Calculated properties

formula & space group & system & theory & remark & result & observed \\
\hline
TeSe$_2$ & P$\bar{3}$m1 & hole transport & r²SCAN + spin-orbit coupling & The undoped crystal's own electrons and holes change the coefficient by 10 μV/K or more up to 10¹⁹ per cm³ at 300 K, up to 10²⁰ at 600 K and up to 10²⁰ at 900 K, and the second set's often at heavier doping and lower temperature too. Those values hang on the gap, and on giving electrons and holes the same relaxation time. r2SCAN usually makes a gap too narrow. HSE06 gives these bands a gap of 0.15 eV & Seebeck coefficient S at T = 300 K and doping concentration 1e+18 cm⁻³ 98 μV K⁻¹; Seebeck coefficient S at T = 300 K and doping concentration 1e+19 cm⁻³ 314 μV K⁻¹; Seebeck coefficient S at T = 300 K and doping concentration 1e+20 cm⁻³ 181 μV K⁻¹; Seebeck coefficient S at T = 300 K and doping concentration 1e+21 cm⁻³ 74 μV K⁻¹ & - \\
Hf$_2$S (0001)/cubic GeTe (100) interface & - & - & r²SCAN+rVV10 with HSE06 band edges & this method failed a lab check: a barrier's change between two metals on one substrate & Φ$_{Bn}$ 0.26 eV; Φ$_{Bp}$ 0.02 eV & - \\
GeAsTe$_3$ & P$\bar{3}$1m & - & r²SCAN+rVV10 & - & Ge RMS displacement per axis at 0 K 0.045 Å; As RMS displacement per axis at 0 K 0.054 Å; Te RMS displacement per axis at 0 K 0.044 Å & - \\
zinc-blende GaP & F$\bar{4}$3m & substitutional C on the P site & hybrid DFT (HSE06) & - & ε(-1/0) − E$_v$ 0.06 eV; E$_c$ − ε(-1/0) 2.21 eV & GaP (F-43m): defect level above the valence band = 54 meV (for C, acceptor, P site, low temperature); GaP (zincblende, F-43m): defect level above the valence band = 0.0543 eV (for C, shallow acceptor, P site) \\
CuMg(SO$_4$)$_2$ & P2$_1$/c & - & r²SCAN+U & - & ΔH$_f$ -1.79 eV atom⁻¹ & - \\
Y2CoPt & P4/mmm & - & SevenNet-l3i5 (machine-learned potential) & - & bulk modulus K 92 GPa & - \\
C$_{28}$H$_{32}$N$_6$ & P$\bar{1}$ & - & r²SCAN+rVV10 & - & calculated smallest direct gap 3.44 eV & - \\
C22H13ClN2 & P-1 & - & r²SCAN+rVV10 & - & n(C 2p) per atom summed over filled states 2.8; occupied C 2p band center relative to the valence band maximum -4.80 eV; n(H 1s) per atom summed over filled states 0.7; occupied H 1s band center relative to the valence band maximum -5.81 eV; n(N 2p) per atom summed over filled states 3.5; occupied N 2p band center relative to the valence band maximum -3.76 eV & - \\
Cr$_5$RhIr$_6$ & Immm & - & DFT (r2SCAN) & - & EFG V$_{zz}$ (Rh) 3.70 ×10²¹ V/m²; EFG asymmetry parameter η at the Rh site 0.58 & - \\
C$_6$H$_8$B$_2$O$_4$ & P$\bar{1}$ & - & DFT-LDA & doubtful: it includes the strain energy of another functional's geometry & ΔH$_f$ -0.82 eV atom⁻¹ & - \\
FeRuIr$_4$ & Pmmm & - & hybrid DFT (HSE06) & - & calculated band gap E$_g$ 0.00 eV & - \\
LaSn & Cmcm & - & DFT (r2SCAN) & - & La RMS displacement per axis at 298 K 0.092 Å; Sn RMS displacement per axis at 298 K 0.098 Å & - \\
Ba$_4$Bi$_5$As$_2$ & P2/m & - & r²SCAN+rVV10 & - & elastic modulus c$_{46}$ 1.7 GPa & - \\
FeNb$_3$(PO$_4$)$_6$ & R3 & - & r²SCAN+U & - & energy above the convex hull 0.0 meV per atom; theoretical density 3.13 g/cm³ & - \\
Sr$_7$ZrN$_6$ & Pbcn & - & DFT (r2SCAN) & - & n(Zr 4d) per atom summed over filled states 2.8; occupied Zr 4d band center relative to the valence band maximum -2.31 eV; n(N 2p) per atom summed over filled states 4.7; occupied N 2p band center relative to the valence band maximum -0.81 eV & - \\
Rb$_2$NaTa$_3$S$_9$ & P$\bar{3}$m1 & - & SevenNet-0 (machine-learned potential) & - & ΔH$_f$ -0.92 eV atom⁻¹ & - \\
Fr$_2$LiCeI$_6$ & Fm$\bar{3}$m & - & r²SCAN+U & - & highest pure quadrupole resonance frequency of iodine 64.3 MHz & - \\
Li$_2$AgPuBr$_8$ & P$\bar{1}$ & - & r²SCAN+rVV10 & - & size of the spin moment per silver atom with spin-orbit interaction included 0.19 μ_B; size of the spin moment per plutonium atom with spin-orbit interaction included 3.82 μ_B & - \\
non-crystalline Ga$_{24}$As$_{34}$Se$_{42}$ (at.%) & - & - & r²SCAN+rVV10 & a learned potential made the glass & mass per unit volume 4.74 g/cm³ & - \\
Zr3AsP2 & P63/mmc & - & DFT (r2SCAN) & - & Zr–P nearest-neighbor distance 2.61 Å; Zr–As nearest-neighbor distance 2.78 Å & - \\
Ca2MgWO6 & P21/c & Li on Mg's site & r²SCAN with HSE06 band edges & - & ZPL of the conduction-band-to-defect transition (initial charge state 0) 3.69 eV; Franck–Condon relaxation energy on electron trapping by the 0 charge state 1.47 eV; average phonon energy for electron capture in charge state 0 53 meV; HR factor S, lower limit (e⁻ capture, charge state 0) 27.9; classical electron capture barrier for charge state 0 0.84 eV; emission peak energy for radiative electron capture in charge state 0 2.22 eV & - \\
MgO & Fm-3m & interstitial Ti & DD-RSH-CAM & further charges may be stable & ε(0/+1) − E$_v$ 7.32 eV; E$_c$ − ε(0/+1) 1.25 eV & - \\
Rb$_2$Li$_2$HfSe$_4$ & C2/m & - & r²SCAN+rVV10 & - & energy above the convex hull 0.0 meV per atom; E$_{coh}$ 4.02 eV atom⁻¹; theoretical density 5.00 g/cm³; formation energy per atom including spin-orbit coupling -1.527 eV atom⁻¹ & - \\
C22H16N2 & P21/c & at 1 GPa & HSE06+D3 & - & cell volume per atom 9.4 Å³/atom & C22H16N2 (P21/c) at ambient pressure: volume = 10.29 Å³/atom (120 K, diffraction) \\